Calculated properties

At the DFT (r2SCAN) level, CsNaH2 (I-42d) shows a volume per atom of 23.8 Å³/atom. At the r2SCAN+rVV10 level, Na1 Rb1 Te3 Ti1 (Cmcm) shows a volume per atom of 37.4 Å³/atom. According to DFT (r2SCAN), Ga4 Ni1 Yb1 (Cmcm) has a volume per atom of 16.6 Å³/atom. According to r2SCAN+SOC, N2 Si1 W1 (P3m1) has a volume per atom of 10.4 Å³/atom. According to DFT-PBEsol, ordered Ta0.25Nb0.75P (C2) has a volume per atom of 15.5 Å³/atom. According to DFT-PBE, Al1 Cs1 S2 (Fddd) has a volume per atom of 32.6 Å³/atom. At the DFT-PBEsol level, In1 Ni1 Pd1 Sn1 (P3m1) shows a volume per atom of 19.6 Å³/atom. According to r2SCAN+D4, Cl2 Si1 (Cmcm) has a volume per atom of 31.6 Å³/atom. Experiment gives Cl2 Si1 (C2/c) a volume of 30.35 Å³/atom (293 K, diffraction). At the PBE+D3 level, 2H-SnS2 (P-3m1) (+2% biaxial strain in the (0001) plane) shows a volume per atom of 23.7 Å³/atom. At the DFT (r2SCAN) level, SmGa2 (P6/mmm) shows a volume per atom of 21.8 Å³/atom. Experimentally, it has a volume of 21.66 Å³/atom (diffraction). According to DFT-PBE, C1 N2 Nb1 Ta2 (Amm2) has a volume per atom of 11.7 Å³/atom. At the DFT (LDA) level, antifluorite K2Se shows a volume per atom of 34.2 Å³/atom. In the lab, it shows a volume of 37.69 Å³/atom (diffraction). At the DFT-PBE level, C2 Hf2 N1 Zr1 (P-3m1) shows a volume per atom of 12.5 Å³/atom. At the DFT-PBEsol level, rutile-type IrO2 (-2.4% biaxial strain in the (001) plane) shows a volume per atom of 10.2 Å³/atom. In the lab, unstrained IrO2 (P42/mnm) shows a volume of 10.68 Å³/atom (diffraction). According to hybrid DFT (HSE06), bismoclite (BiOCl) has a volume per atom of 19.9 Å³/atom. Measurements on BiOCl (P4/nmm) find a volume of 18.49 Å³/atom (293 K, diffraction). At the r2SCAN+U level, Al3 Cr1 O6 (Cm) shows a volume per atom of 9.7 Å³/atom.